Simulation summary

Q: What does PBEsol+DMFT give for B20 NiSi (P213)?
A: The coefficient of the T-linear term in the electronic heat capacity is 1.374 mJ/(mol K²).
Experimentally, NiSi (Pnma) has a Sommerfeld coefficient of 1.73 mJ/(mol K²).

Q: What does PBEsol+DMFT give for Ni5B2 (Cmmm)?
A: The coefficient of the T-linear term in the electronic heat capacity is 36.225 mJ/(mol K²).

Q: What does PBEsol+DMFT give for trigonal Ta<sub>2</sub>TiSiC<sub>4</sub> (P3m1) (P3m1 order with 40% unlike pairs)?
A: The coefficient of the T-linear term in the electronic heat capacity is 10.456 mJ/(mol K²).

Q: What does PBEsol+DMFT give for trigonal VSSe (P3m1) (on the lattice of HfSSe)?
A: The coefficient of the T-linear term in the electronic heat capacity is 27.522 mJ/(mol K²).

Q: What does PBEsol+DMFT give for L21 TaCo<sub>2</sub>Al (+1% biaxial strain in the (110) plane)?
A: The coefficient of the T-linear term in the electronic heat capacity is 19.876 mJ/(mol K²).

Q: What does PBEsol+DMFT give for rhombohedral Ca<sub>2</sub>RhPt<sub>3</sub> (R-3m) (+4.5% shear strain between [1-100] and [0001])?
A: The coefficient of the T-linear term in the electronic heat capacity is 5.160 mJ/(mol K²).

Q: What does PBEsol+DMFT give for trigonal Cr<sub>4</sub>Zn<sub>2</sub>CS (P-3m1) (remark: not the ground state)?
A: The coefficient of the T-linear term in the electronic heat capacity is 104.40 mJ/(mol K²).

Q: What does PBEsol+DMFT give for monoclinic MoWVSnS<sub>8</sub> (Cm)?
A: The coefficient of the T-linear term in the electronic heat capacity is 30.98 mJ/(mol K²).

Task: estimate the PBEsol+DMFT result for cubic Ta<sub>5</sub>Ti<sub>3</sub> (Im-3m) (on the lattice of Ta5W3).
Answer: coefficient of the T-linear term in the electronic heat capacity 36.424 mJ/(mol K²)

Task: estimate the PBEsol+DMFT result for orthorhombic TaNbV<sub>2</sub>Al<sub>2</sub> (Imm2).
Answer: coefficient of the T-linear term in the electronic heat capacity 15.726 mJ/(mol K²)

Q: What does PBEsol+DMFT give for rhombohedral MoPt<sub>2</sub>Al<sub>4</sub> (R-3m) (on the lattice of CrPt2Al4)?
A: The coefficient of the T-linear term in the electronic heat capacity is 13.062 mJ/(mol K²).

Q: What does PBEsol+DMFT give for molybdenum (Mo)?
A: The coefficient of the T-linear term in the electronic heat capacity is 1.503 mJ/(mol K²).
When it is measured, the Sommerfeld coefficient is 1.91 mJ/(mol K²) (bcc).

Q: What does PBEsol+DMFT give for monoclinic ZnRuPt<sub>3</sub> (P2/m) (1 + 1 superlattice)?
A: The coefficient of the T-linear term in the electronic heat capacity is 16.060 mJ/(mol K²).

Task: estimate the PBEsol+DMFT result for orthorhombic Nb<sub>2</sub>WReS<sub>8</sub> (Pmm2) (on the lattice of Nb2WReSe8).
Answer: coefficient of the T-linear term in the electronic heat capacity 21.77 mJ/(mol K²)

Q: What does PBEsol+DMFT give for the (1 1 0) surface plane of tetragonal ordered W<sub>0.5</sub>Mo<sub>0.5</sub>Al (P4mm) (4.6 Å film)?
A: The coefficient of the T-linear term in the electronic heat capacity is 1.690 mJ/(mol K²).

Q: What does PBEsol+DMFT give for trigonal V<sub>2</sub>ZrS<sub>5</sub>Te (P3m1) (on the lattice of V2MoS5Te)?
A: The coefficient of the T-linear term in the electronic heat capacity is 35.136 mJ/(mol K²).